First-principles data

r2SCAN+D3(BJ) run on 3R-WS₂ finished: mean atomic volume = 18.0 Å³ per atom; vs lab value: volume 17.74 Å³/atom (diffraction)
DFT (PBEsol) run on CsYS2 (R-3m) finished: mean atomic volume = 28.0 Å³ per atom
DFT (r2SCAN) run on stannite-type Cu₂ZnGeS₄ finished: mean atomic volume = 18.5 Å³ per atom
r2SCAN+rVV10 run on YOAt (P4/nmm) finished: mean atomic volume = 24.8 Å³ per atom
r2SCAN+rVV10 run on Ag3(BF4)Te (P-43m) finished: mean atomic volume = 17.8 Å³ per atom
DFT (r2SCAN) run on half-Heusler ScPdSb finished: mean atomic volume = 21.3 Å³ per atom
PET-MAD-S 1.6 (machine-learned potential) run on Ti3CAs (Cmcm) finished: mean atomic volume = 13.7 Å³ per atom
r2SCAN+U run on GdTi0.375Sc0.625O3 (Pnma), random alloy finished: mean atomic volume = 12.3 Å³ per atom
DFT (r2SCAN) run on theta-AlF₃ finished: mean atomic volume = 11.7 Å³ per atom; vs lab value: volume 11.63 Å³/atom (diffraction)
DFT (PBEsol) run on ZrAl3-type Pd₃In (I4/mmm), -1% (001) biaxial strain finished: mean atomic volume = 15.6 Å³ per atom
hybrid DFT (HSE06) run on YGa (Cmcm) finished: mean atomic volume = 24.1 Å³ per atom; vs lab value: volume 23.79 Å³/atom (diffraction)
r2SCAN+rVV10 run on GeTeS (P2₁/c) finished: mean atomic volume = 30.6 Å³ per atom
r2SCAN0 run on Tl₃CuNb₂Se₁₂ (P2₁/c) finished: mean atomic volume = 27.9 Å³ per atom; vs lab value: volume 26.09 Å³/atom (175 K, diffraction)
DFT (r2SCAN) run on BP (R-3m) finished: mean atomic volume = 11.7 Å³ per atom; vs lab value: BP (F-43m): volume 11.68 Å³/atom (diffraction)
DFT (PBEsol) run on Na₂TeO₄ (I4/mmm) finished: mean atomic volume = 13.1 Å³ per atom; vs lab value: Na2TeO4 (Pbcn): volume 13.22 Å³/atom (diffraction)
DFT (r2SCAN) run on Ru2Mo3N5 (P-6m2) finished: mean atomic volume = 10.3 Å³ per atom
r2SCAN+rVV10 run on C₉H₁₈N₄O₆ (P1) finished: mean atomic volume = 8.3 Å³ per atom; vs lab value: volume 8.77 Å³/atom (293 K, diffraction)
r2SCAN+rVV10 run on VSe2 (R3m) finished: mean atomic volume = 20.5 Å³ per atom
DFT (r2SCAN) run on Sc3NiRh (P21/m) finished: mean atomic volume = 18.5 Å³ per atom
DFT (r2SCAN) run on Ta₄GeP (P4/mcc) finished: mean atomic volume = 16.1 Å³ per atom
DFT (r2SCAN) run on LaIn₂ (Imma) finished: mean atomic volume = 28.5 Å³ per atom
OFR2 run on La₃RuZn₂ (P4/mmm), -2.4% (001) biaxial strain finished: mean atomic volume = 23.9 Å³ per atom
r2SCAN+rVV10 run on Sr₃ScBi₃ (C2/m) finished: mean atomic volume = 38.7 Å³ per atom
DFT (r2SCAN) run on BaSr2Zn (I4/mmm) finished: mean atomic volume = 44.3 Å³ per atom